Simulation summary

RuAsP in Pmn21 / HSE06 hybrid DFT / calculated band-gap energy 1.01 eV [lab value: RuAsP (phase not stated): band gap 0.8 eV]
NbW3Se5Te3 in P3m1, No. 156, ε_[0001] = +3%, uniaxial / MGGAC (remark: doubtful: the run may have ended in a false, metastable or unconverged electronic or spin state) / mean density of states in a window of roughly ±0.4 eV centred on EF 0.247 states/eV per atom
IrGa2 in Fm-3m / SevenNet-0 (machine-learned potential) / cell volume per atom 17.5 Å³/atom [lab value: IrGa2 (Cmcm): volume 15.32 Å³/atom (diffraction)]
MnCo2Pt9 in P4/mmm, No. 123 / r2SCAN meta-GGA / D(EF) with spin-orbit interaction 0.81 per eV per atom / E_coh (SOC) 5.14 eV atom⁻¹
AgZn3InS5 in P1, No. 1, point defect Ag_{Zn}, Wyckoff position 1a at (0.5, 0.34, 0.01), chemical potentials most favourable to the defect / r2SCAN with HSE06 band edges (remark: further charges may be stable) / defect formation energy of the 0 charge state for EF at the valence band edge 0.81 eV / defect formation energy of the -1 charge state for EF at the valence band edge 1.44 eV
WTe2 in P-6m2, neutral Te vacancy, Te-rich / r2SCAN+rVV10 (remark: Another defect let the crystal relax to a form that is 13 meV per atom lower, so the crystal is unstable at 0 K, and these numbers are for the undistorted form) / energy of formation 2.62 eV
CaGa4 in C2/m, No. 12 / r2SCAN meta-GGA / unscreened free-carrier plasma energy ħω_p 3.42 eV / lowest bare plasma energy over all polarisations 2.43 eV / position of the lowest plasmon resonance 13.44 eV / solar-weighted absorptance of an optically thick sample 37 % / visible light transmittance of a 10 nm film 13 % / width of the hyperbolic region 0.00 eV
Na/3C-SiC(110) Schottky junction / r2SCAN meta-GGA / interface energy 1.99 J/m^2
La2Nb3Si4 in P21/c / r2SCAN meta-GGA / shear modulus 81.3 GPa / Young's modulus 200 GPa / Poisson's ratio (μ) 0.23 / volumetric mass density 6.31 g cm⁻³ / inverse volume compressibility 123 GPa / universal anisotropy index (5G_V/GR + KV/KR − 6) 0.06
Ru2Si/Si(100) Schottky junction, with segregated Hf / r2SCAN meta-GGA / interface energy -0.50 J/m^2
Cu6SnGe in Pmm2 / r2SCAN meta-GGA / D(EF) with spin-orbit interaction 0.25 per eV per atom
GaAl8 in I4/mmm / r2SCAN meta-GGA / intraband plasma frequency 10.81 eV / Fermi velocity vF (rms) 14.1 ×10⁵ m/s / ρ·λ 6.31 ×10⁻¹⁶ Ω m² / smallest intraband plasma frequency 10.72 eV / largest principal plasma frequency 10.97 eV / resistivity–mean free path product along the best axis 6.08 ×10⁻¹⁶ Ω m²
titanium(III) sulfide in P21/m, No. 11 / r2SCAN meta-GGA / elastic stiffness constant C44 64.7 GPa / elastic stiffness constant C55 50.4 GPa / elastic stiffness constant C66 45.4 GPa / elastic stiffness constant C15 0.6 GPa / elastic stiffness constant C25 10.6 GPa / elastic stiffness constant C35 27.0 GPa
LaB2C2 in P4/mbm, No. 127 / r2SCAN meta-GGA / formation energy per atom -0.58 eV atom⁻¹
C4H4N6S2 in C2/c, at 8 GPa / rVV10 / lowest Γ-point phonon frequency excluding acoustic modes (imaginary reported as negative) 65.15 cm⁻¹
F-43m ZnTe(110) on Ia-3 Dy2O3(110) / r2SCAN+rVV10 with HSE06 band edges (remark: 4f levels left out) / hole barrier from ZnTe into Dy2O3 2.29 eV / electron barrier from Dy2O3 into ZnTe -1.17 eV
CaScInTeSe6 in C2, No. 5 / r2SCAN+rVV10 / B0 37 GPa
lutetium metaphosphate in Cc, No. 9 / r2SCAN+rVV10 / volumetric mass density 3.78 g cm⁻³ / energy relative to competing phases 13 meV/atom / cohesive energy 5.85 eV atom⁻¹
GdGa0.25V0.75O3 in Pnma, No. 62, disordered solid solution / r2SCAN+U / mean V–O NN distance 2.02 angstrom / mean Ga–O NN distance 2.00 angstrom
MnPt5 in Cmmm, +2% biaxial strain in the (010) plane, other dimensions held / PET-OMat-S (machine-learned potential) / strain energy Es 16.50 meV/atom / average in-plane stress (σxx + σyy)/2 (tensile > 0) 8.177 GPa
SrNi4P2 in P42/mnm, No. 136, (001) slab, 7.0 Å thick / PET-OMat-S (machine-learned potential) / surface energy 1.30 J/m^2
MoIr2Ga in P4/mmm, No. 123 / DFT (PBEsol) / cell volume per atom 14.2 Å³/atom
ordered Mg0.25Cd0.5Zn0.25Te in I-4, No. 82 / r2SCAN meta-GGA / powder d_eff 35.0 pm/V / maximum SHG coefficient d for parallel pump and harmonic polarizations 47.8 pm/V / nonlinear optical Miller delta δM 0.181 pm/V
BeZn2PbTe4 in P-42m, No. 111 / TM / formation energy per atom -0.14 eV atom⁻¹